According to DFT-r2SCAN, a dilute O solute on N's site in Hf5Al3N [P63/mcm] has a solution energy E_sol at solute saturation of -0.01 eV and a solute relaxation volume of -1.3 Å³ per solute atom.

According to r2SCAN + SOC, conduction-band electrons in Rb₂BaMo₂O₈ [R3̄m] has a Seebeck coefficient S at room temperature and doping concentration 1e+18 cm⁻³ of -707 uV/K, a Seebeck coefficient S at room temperature and doping concentration 1e+19 cm⁻³ of -508 uV/K, a Seebeck coefficient S at room temperature and doping concentration 1e+20 cm⁻³ of -312 uV/K and a Seebeck coefficient S at room temperature and doping concentration 1e+21 cm⁻³ of -127 uV/K.

According to DFT-r2SCAN, CoNi₇Si₈ [P1̄] (for T = 600 K) (remark: metallic, and in good metals electrons carry most of the heat; the lattice part leaves out scattering by electrons, so may be too high) has an a-axis κ_ph within one 100 nm crystallite of 4.1 W/(m·K), an intragranular κ_lat along the b axis (grain size 100 nm) of 4.1 W/(m·K) and a phonon thermal conductivity in the c direction inside one 100 nm grain of 3.9 W/(m·K).

According to DFT-r2SCAN, LaZn₂Ga [Amm2] has a G of 40.9 GPa, a Young's modulus of elasticity of 102 GPa, a lateral contraction ratio ν of 0.25, a crystallographic density D_x of 6.92 g/cm3, a bulk modulus of 67.9 GPa and an A_U of 0.28.

According to DFT-r2SCAN, LaYPd5Si2 [P4/mmm] has a L* (CIELAB colour) of 83, a CIELAB a* of -4, a CIELAB b* of 9 and a CIE 1976 a,b chroma of 10.

According to r2SCAN+U, SrMn(PO₄)₂ [C2/m] has a formation enthalpy of -2.6 eV/atom.

According to DFT-r2SCAN, Ga₄As₃N [P4̄3m] has a specific heat capacity at room temperature of 0.349 J g⁻¹ K⁻¹.

At the DFT-r2SCAN level, GdGa6 [P4/nbm] shows a free-carrier plasma frequency of 4.10 eV, an rms electron group velocity at E_F of 9.51 ×10⁵ m/s, an electrical resistivity times electron MFP of 29.5 ×10⁻¹⁶ Ω m², a smallest intraband plasma frequency of 2.61 eV, a maximum plasma frequency of 4.67 eV and a product of resistivity and electron mean free path along the most favourable axis of 23.6 ×10⁻¹⁶ Ω m².

According to DFT-r2SCAN, Bi2ZnPdO6 [R3] has an ε_∞ of 8.45, a lattice contribution to the static dielectric constant of 27.9, a refr. index of 2.91, a birefringence Δn of 0.130, a sub-bandgap reflectance of 0.238 and an electronic contribution to the polarizability of 21.5 Å³ per formula unit.

At the r2SCAN+rVV10 level, CaMgAsI [R3̄m] shows an exfoliation energy per unit area of 11.9 meV/Å², an exfoliation energy of 25 meV per atom and an exfoliation energy E_exf referenced to a more stable stacking sequence of 12.2 meV/Å².

At the DFT-r2SCAN level, HgCd4O5 [C2/m] shows a maximum ρλ over the transport axes of 292 ×10⁻¹⁶ Ω m².

According to DFT-HSE06, Al on Sb's site in CsSbPo2 [P21/c] has a charge-state transition level (2+/0) referenced to the VBM of 0.24 eV and a charge-state transition level (2+/0) under the CBM of 0.51 eV.

At the DFT-r2SCAN level, Fe₇GaAl₄ [P3̄m1] shows a formation enthalpy of -0.2 eV/atom.

According to DFT-r2SCAN, pyrite-type lead(IV) oxide has a L* (CIELAB colour) of 53, a CIELAB a* of 0.00, a CIELAB b* of -1 and a CIE 1976 a,b chroma of 1.

At the r2SCAN+rVV10 level, a P3̄m1 tantalum hemicarbide (0001)/I4̄ boron phosphate (100) stack shows a shortest film–substrate distance of 2.05 angstrom and a dipole-induced potential shift at the interface of -1.02 eV.

In the lab, CrSiTe3 (R-3) shows an ordered moment of 2.8 μB (rhombohedral van der Waals layered, single crystal, for Cr, 2 K, isothermal magnetization). At the DFT (LDA) level, CrSiTe₃ (chromium silicon telluride) [R3̄] shows a maximum spin magnetic moment on a single atom of 2.841 μB.

According to DFT-HSE06, AlPoI [P2₁/c] has a computed monolayer bandgap E_g of 3.26 eV.

At the G0W0@r2SCAN level, CaHf₃N₄ [R3̄m] (start: r²SCAN) shows a hot-electron lifetime at 2 eV (G0W0) of 6.3 fs, a single-shot GW inelastic MFP of excited electrons at 2 eV of 4.3 nm, a G0W0 hole lifetime at 2 eV of 4.8 fs, an inelastic scattering length of holes at 2 eV in the G0W0 approximation of 2.8 nm and a single-shot GW inelastic MFP of excited electrons at 5 eV of 0.8 nm.

At the HSE06 + SOC level, p-type transport in Sr₂ScAlSe₅ [Cmc2₁] shows a Seebeck coefficient S at room temperature and doping concentration 1e+18 cm⁻³ of 483 uV/K, a Seebeck coefficient S at room temperature and doping concentration 1e+19 cm⁻³ of 292 uV/K, a Seebeck coefficient S at room temperature and doping concentration 1e+20 cm⁻³ of 137 uV/K and a Seebeck coefficient S at room temperature and doping concentration 1e+21 cm⁻³ of 33 uV/K.

At the DFT-r2SCAN level, Fe₂Pd₃ [Cmcm] shows a G of 43 GPa and a Young's modulus of elasticity of 120 GPa.

According to HSE06+D3(BJ), Mg₃Sn₅O₈ [Pm] has a computed maximum bandgap in the neighbourhood of the Fermi energy of 1.175 eV and a computed HOMO-LUMO energy gap ΔE_HL of 1.175 eV.

At the DFT-HSE06 level, RbOsNbO₆ [Cm] shows a computed VBM–CBM gap of 1.3 eV.

At the DFT-r2SCAN level, Ag₅AuF₂ [I4/mmm] shows a G of 11.8 GPa, a Young's modulus of elasticity of 34.3 GPa, a lateral contraction ratio ν of 0.45, a crystallographic density D_x of 10.5 g/cm3, a bulk modulus of 109 GPa and an A_U of 8.1.

According to r2SCAN+rVV10 with HSE06 band edges, Fm3̄m lead selenide (110) on top of F4̄3m indium arsenide (110) has a valence-band edge of the film above that of the substrate of 0.101 eV.

According to r2SCAN+U, double perovskite Tb₂NiMnO₆ has a Tb a-axis RMS displacement at 298 K of 0.066 angstrom, a u_rms(Tb) along b at 298 K of 0.061 angstrom, a Tb c-axis RMS displacement at 298 K of 0.065 angstrom, a Ni a-axis RMS displacement at 298 K of 0.061 angstrom, a u_rms(Ni) along b at 298 K of 0.061 angstrom and a Ni c-axis RMS displacement at 298 K of 0.059 angstrom.

At the DFT-r2SCAN level, NbV₂Fe₃ [P4/mmm] shows an average vanadium spin moment with its induced spin polarisation included of 1.49 μB.

At the DFT-r2SCAN level, Sr₂TaNb₄O₉ [P4/mmm] shows a ratio of absorption cross-section to particle volume for a small sphere suspended in water at wavelengths of 400 to 700 nm of 20 μm²/μm³ and a ratio of absorption cross-section to particle volume for a small sphere suspended in water at wavelengths of 700 to 1350 nm of 8.0 μm²/μm³.

At the DFT-PBEsol level, CaAu₄Sb₂ [R3̄m] shows a softest optical mode frequency at q = 0 (negative if unstable) of -33.00 cm^-1.

According to PBEsol+DMFT at 600 K with a fixed double counting, Ti₂TcFe [Fm3̄m] has a magnetic-ion contribution to the states at the poorer edge of the DMFT gap (0 if there is no gap or a wide band sets it) of 0.00 % and a DMFT average long-lived local moment per Fe atom of 0.28 μB.

According to r2SCAN shifted to the HSE06 gap, lanthanum ytterbium oxide perovskite has a n(0) of 1.87, an ε_∞ of 3.50, a refractive index at a wavelength of 589 nm of 1.89, an optical anisotropy Δn in the long-wavelength limit of 0.041, a 589 nm birefringence of 0.043 and an Abbe number V_d of 66.

According to r2SCAN+rVV10, NiBi₃Te [P2₁/m] has a density of states at the Fermi level with spin-orbit coupling of 0.40 per eV per atom.

At the DFT-r2SCAN level, CoRu₂Al₃ [P4/mmm] shows a maximum ρλ over the transport axes of 13.4 ×10⁻¹⁶ Ω m².